DFT results

When Cu2HgSnSe2Te2 in Fmm2 (+0.5% uniaxial strain along [010]) is calculated with SevenNet-0 (machine-learned potential), the atomic volume is 28.5 Å^3/atom.

When Ga6NP4As in P3m1 (at 2.5 GPa) is calculated with PBEsol, the atomic volume is 18.5 Å^3/atom.

We ran PET-MAD-S 1.6+D3(BJ) (machine-learned potential) on α-krypton difluoride in I4/mmm (at 1 GPa) and found that its atomic volume is 18.2 Å^3/atom.

We ran r2SCAN on V2CrSi in Ama2 and found that its atomic volume is 12.2 Å^3/atom.

In experiments on LaCd (Pm-3m), the volume is 29.66 Å³/atom (diffraction). When B2 LaCd is calculated with r2SCAN, the atomic volume is 30.3 Å^3/atom.

We ran r2SCAN on Ni3Cu in Pmmn and found that its atomic volume is 10.7 Å^3/atom.

We ran r2SCAN on Ba2Al7Ge in P-4m2 and found that its atomic volume is 23.6 Å^3/atom.

When HHgCl3 in P-1 is calculated with r2SCAN+D3(BJ), the atomic volume is 24.8 Å^3/atom.